Computed values

YScTl2Te4 (P2/m), neutral Tl-on-Y antisite, 32-atom cell; DFT (r2SCAN); calculated largest gap near EF 0.618 eV; calculated energy separation between the highest filled and lowest empty states 0.000 eV
Mg3Zn4O7 (C2/m, monoclinic), neutral O monovacancy (next to 6 Zn), cell size N_atoms = 28; r²SCAN+D3(BJ)-ATM; calculated largest gap near EF 1.896 eV; calculated energy separation between the highest filled and lowest empty states 1.896 eV
24R-SiC (R3m), Cu substituting for Si (site 5 of 8), 3.12% Cu; HSE12s (remark: doubtful: the run may have ended in a false, metastable or unconverged electronic or spin state); calculated largest gap near EF 1.249 eV; calculated energy separation between the highest filled and lowest empty states 0.000 eV; total magnetization of the cell 0.500 μ_B; max. atomic spin moment ms 0.141 μ_B [lab value: undoped SiC (24R, R3m): band gap = 2.73 eV]
Ba4GeBr4 (C2/m, monoclinic), neutral Ba monovacancy (next to 5 Br and 1 Ge), cell size N_atoms = 27; hybrid DFT (HSE06) (remark: doubtful: the moment doesn't fit the electron count, so bands are partly filled on this k-mesh); calculated largest gap near EF 0.507 eV; calculated energy separation between the highest filled and lowest empty states 0.000 eV; total magnetization of the cell 1 μ_B; max. atomic spin moment ms 0.528 μ_B
Cs2KCuF6 (Fm-3m), S substituting for F, 1 in 24; PBE0-1/3 (remark: doubtful: the run may have ended in a false, metastable or unconverged electronic or spin state); calculated largest gap near EF 2.164 eV; calculated energy separation between the highest filled and lowest empty states 0.000 eV
Pb2Cd2S3Te (Pm, monoclinic), substitutional Sb on the Pb site (4-fold site), 1 out of 8; DFT (r2SCAN); calculated largest gap near EF 1.231 eV; calculated energy separation between the highest filled and lowest empty states 0.000 eV
2H-YCuO2 (P6_3/mmc, hexagonal), substitutional Ir on the Cu site, 25% Ir doping; hybrid DFT (HSE06) (remark: doubtful: the moment doesn't fit the electron count, so bands are partly filled on this k-mesh); calculated largest gap near EF 0.903 eV; calculated energy separation between the highest filled and lowest empty states 0.000 eV; total magnetization of the cell 1.52 μ_B; max. atomic spin moment ms 1.314 μ_B [lab value: undoped YCuO2 (phase not stated): optical gap = 3.5 eV]
Ge (P-3m1, trigonal), substitutional Ir, 1 out of 36; DFT (r2SCAN); calculated largest gap near EF 0.202 eV; calculated energy separation between the highest filled and lowest empty states 0.000 eV
Rb2SeBr4 (I4/mmm, tetragonal), substitutional I on the Br site, 1 out of 16; AM05; calculated largest gap near EF 1.781 eV; calculated energy separation between the highest filled and lowest empty states 1.781 eV
Th2S3-type Ti2O3 (Pnma, orthorhombic), substitutional Hf on the Ti site (site 2 of 2), 12.5% Hf doping; GFN1-xTB (tight binding); calculated largest gap near EF 2.059 eV; calculated energy separation between the highest filled and lowest empty states 0.000 eV [lab value: undoped Ti2O3 (corundum, R-3c): band gap = 0.1 eV (approximate, low-temperature insulating phase)]
ScAl2N3 (P3m1), neutral Al vacancy (site 1 of 4), 48-atom cell; optPBE-vdW (remark: doubtful: the moment doesn't fit the electron count, so bands are partly filled on this k-mesh); calculated largest gap near EF 2.116 eV; calculated energy separation between the highest filled and lowest empty states 0.000 eV
LiNbO3-type ZnGeO3 (R3c, rhombohedral); hybrid DFT (HSE06); calculated largest gap near EF 3.684 eV; calculated energy separation between the highest filled and lowest empty states 3.684 eV
beta-Li3TaO4; hybrid DFT (HSE06); calculated largest gap near EF 6.302 eV; calculated energy separation between the highest filled and lowest empty states 6.302 eV [lab value: smallest direct gap = 4.85 eV (diffuse reflectance)]
Sr2FeO3 (Immm, orthorhombic); hybrid DFT (HSE06); calculated largest gap near EF 1.604 eV; calculated energy separation between the highest filled and lowest empty states 1.604 eV; max. atomic spin moment ms 3.533 μ_B [lab value: Sr2FeO3 (phase not stated): ordered moment = 3.1 μB (for Fe)]
AgBC4N4 (P-43m, cubic); RS-DDH; calculated largest gap near EF 8.362 eV; calculated energy separation between the highest filled and lowest empty states 8.362 eV
scheelite-type YVO4 (I4_1/a, tetragonal); hybrid DFT (HSE06); calculated largest gap near EF 4.370 eV; calculated energy separation between the highest filled and lowest empty states 4.370 eV [lab value: YVO4 (I41/amd): band gap = 3.7 eV (phosphor host, Eu activated)]